Calculated properties

HSE06 hybrid DFT gives B1 sodium iodide a polycrystalline shear modulus G of 8.92 GPa, a polycrystalline Young's modulus E of 22.5 GPa, a ν (polycrystalline) of 0.261, an elastic stiffness constant C11 of 31.0 GPa, an elastic stiffness constant C12 of 8.0 GPa and an elastic stiffness constant C13 of 8.0 GPa. Experiment gives it a shear modulus of 8.5 GPa (polycrystal, 298 K), a Young's modulus of 22 GPa, a Poisson's ratio of 0.271 (rock salt, single crystal, 295 K, Hill average of single-crystal constants, ultrasonic pulse), a C11 of 29.31 GPa (single crystal, 293 K, ultrasonic) and a C12 of 9.12 GPa (single crystal, 300 K).
MS2 gives alpha-scandium a polycrystalline shear modulus G of 39.1 GPa, a polycrystalline Young's modulus E of 96.0 GPa, a ν (polycrystalline) of 0.228, an elastic stiffness constant C11 of 113 GPa, an elastic stiffness constant C12 of 43.5 GPa and an elastic stiffness constant C13 of 24.8 GPa. Measurements on it find a shear modulus of 29.4 GPa (α, hcp, 300 K), a Young's modulus of 74.4 GPa (CRC handbook value), a Poisson's ratio of 0.28 (α), a C11 of 99.3 GPa (hcp, single crystal, 298 K), a C12 of 39.7 GPa (hexagonal, single crystal, 298 K) and a C13 of 29.4 GPa (295 K, measured values compiled by Hearmon).
optB86b-vdW gives diopside (calcium magnesium metasilicate) a polycrystalline shear modulus G of 70.1 GPa, a polycrystalline Young's modulus E of 174 GPa, a ν (polycrystalline) of 0.241, an elastic stiffness constant C11 of 210 GPa, an elastic stiffness constant C12 of 74.6 GPa and an elastic stiffness constant C13 of 58.6 GPa. Experiment gives it a shear modulus of 64.9 GPa (diopside, single crystal, 298 K, isotropic average), a Young's modulus of 160.3 GPa (diopside, isotropic mean value for mineral) and a Poisson's ratio of 0.252 (diopside, single crystal, 298 K, Hill average from single-crystal elastic constants, Brillouin scattering).